Experimental results

Experiment gives C5H9O3N2F (P212121, Z = 4, 143 K, diffraction) a volume of the unit cell of 736.2 Å³.